Simulation summary

According to DFT (r2SCAN), LaRhPdSnSb (P4/nmm) has a partial DOS of La 5d states at E$_F$ per eV and La atom of 0.72, a partial DOS of La 4f states at E$_F$ per eV and La atom of 0.098, a partial DOS of Rh 4d states at E$_F$ per eV and Rh atom of 0.57, a partial DOS of Pd 4d states at E$_F$ per eV and Pd atom of 0.17, a partial DOS of Sn 5s states at E$_F$ per eV and Sn atom of 0.078 and a partial DOS of Sn 5p states at E$_F$ per eV and Sn atom of 0.29.

At the r²SCAN+rVV10 with HSE06 band edges level, a CsCl-type NdCd(100)/rhombohedral MgCO$_3$(10$\bar{1}$4) Schottky contact (remark: this method failed a lab check: a barrier's change between two metals on one substrate; 4f levels left out) shows an E$_c$ − E$_F$ at the interface of 1.26 eV and an E$_F$ − E$_v$ at the interface of 5.89 eV.

At the r²SCAN shifted to the HSE06 gap level, Rb$_3$K(TeO$_3$)$_2$ (P$\bar{3}$m1) shows a static refractive index n(0) of 1.70, an ion-clamped dielectric constant of 2.90, a n at 589 nm of 1.74, a static electronic birefringence of 0.083, an optical birefringence at 589 nm of 0.095 and an Abbe value of 29.

At the r²SCAN+SOC level, CdS (P6$_3$mc) shows an intrinsic thermopower at 900 K of -680 uV/K.

According to BLYP, NbAg$_2$ (P6/mmm) (lattice parameters set to NbCu$_2$ values) has a DOS near E$_F$ (about ±0.2 eV) of 0.266 states/eV per atom and a ⟨v$_F$⟩ of 6.731 10⁵ m/s.

In experiments on CaFeSi2O6 (C2/c), the formation enthalpy is -2840 kJ/mol (298.15 K, critical compilation of experimental data). According to LAK, hedenbergite (CaFeSi$_2$O$_6$) has a ΔH$_f$ of -2.8 eV per atom.

At the DFT (r2SCAN) level, LiLa$_2$AsO$_6$ (C2/m) shows a principal EFG component V$_{zz}$ at the Li site of 0.019 ×10²¹ V/m², an EFG asymmetry parameter η at the Li site of 0.41, a Li quadrupolar coupling constant C$_Q$ (absolute value) of 0.018 MHz, a highest pure quadrupole resonance frequency of lithium of 0.009 MHz, a principal EFG component V$_{zz}$ at the La site of -6.35 ×10²¹ V/m² and an EFG asymmetry parameter η at the La site of 0.79.

At the the study of adsorption in HSE06+D4 (starting from r²SCAN's structures) level, the (102) surface of ZrCuSiAs-type LaZnAsO (P4/nmm) shows an E$_{ads}$ of CO (HSE06+D4) of -0.39 eV.

According to DFT (r2SCAN), CaNiS$_2$ (Cmcm) has a DOS near E$_F$ (about ±0.2 eV) of 0.438 states/eV per atom.

According to r²SCAN with HSE06's shift, glassy Ga-In-Zn-O (cation ratio Ga:In:Zn = 40:32:28) (remark: a learned potential made the glass) has a refractive index n at λ = 633 nm of 2.008.

At the r²SCAN+rVV10 level, NaLiCa$_2$Cl$_6$ (R3) shows an avg. Bader vol. (Na) of 8.9 Å3, an avg. Bader vol. (Li) of 3.8 Å3, an avg. Bader vol. (Ca) of 13.2 Å3 and an avg. Bader vol. (Cl) of 33.7 Å3.

According to HSE06+SOC, electrons in BaPtF6 (R-3m) has a largest ratio of power factor to scattering time at 300 K of 34 ×10¹⁰ W/(m K² s), a largest ratio of power factor to scattering time at 600 K of 50 ×10¹⁰ W/(m K² s) and a largest ratio of power factor to scattering time at 900 K of 52 ×10¹⁰ W/(m K² s).